Values from experiment

LiI (Fm-3m, 298 K) was studied experimentally, and its formation enthalpy equals -270 kJ/mol. NdPO4 (P21/c, powder, monazite, 298.15 K) was studied experimentally, and its formation enthalpy equals -1965 kJ/mol. TiO2 (I41/amd, 298 K) was studied experimentally, and its formation enthalpy equals -938.7 kJ/mol. As measured, TiO (C2/m, 298 K) is found to have a formation enthalpy of -542.6 kJ/mol. UB2 (P6/mmm, 298.15 K) was studied experimentally, and its formation enthalpy equals -164.4 kJ/mol. As measured, SmF3 (Pnma, 298.15 K) is found to have a formation enthalpy of -1669 kJ/mol. AuSn (P63/mmc, 273 K) was studied experimentally, and its formation enthalpy equals -30.51 kJ/mol. As measured, ZrN (Fm-3m, powder) is found to have a formation enthalpy of -367.8 kJ/mol. As measured, ZrPd3 (P63/mmc, powder) is found to have a formation enthalpy of -337.6 kJ/mol. As measured, Ca(OH)2 (P-3m1, 298.15 K) is found to have a formation enthalpy of -986.1 kJ/mol. As measured, FeS (P-62c, powder) is found to have a formation enthalpy of -101.4 kJ/mol. As measured, CsReO4 (Pnma) is found to have a formation enthalpy of -1104 kJ/mol. As measured, HfPd (Cmcm) is found to have a formation enthalpy of -134.8 kJ/mol. ScBr3 (R-3, 298.15 K) was studied experimentally, and its formation enthalpy equals -781.5 kJ/mol. As measured, NdFeO3 (Pnma) is found to have a formation enthalpy of -1360 kJ/mol. ScNi2 (Fd-3m, powder) was studied experimentally, and its formation enthalpy equals -129 kJ/mol. As measured, YbPb3 (Pm-3m, 300 K) is found to have a formation enthalpy of -154 kJ/mol. ScRu (Pm-3m, by direct synthesis calorimetry) was studied experimentally, and its formation enthalpy equals -89 kJ/mol. OsS2 (Pa-3, 298 K) was studied experimentally, and its formation enthalpy equals -146.9 kJ/mol. As measured, Ge4Bi2Te7 (R-3m, powder, 298 K) is found to have a formation enthalpy of -320.3 kJ/mol. As measured, In3Ni2 (P-3m1, at 298 K) is found to have a formation enthalpy of -104 kJ/mol. As measured, Bi2Se2.4Te0.6 (R-3m, 298 K) is found to have a formation enthalpy of -127.5 kJ/mol. CaMnO3 (Pnma, powder) was studied experimentally, and its formation enthalpy equals -1238 kJ/mol. As measured, LiSi (I41/a, at 298 K, from hydrogen sorption equilibria) is found to have a formation enthalpy of -37 kJ/mol. C2H6N10O2 (P-1) was studied experimentally, and its formation enthalpy equals 425.7 kJ/mol.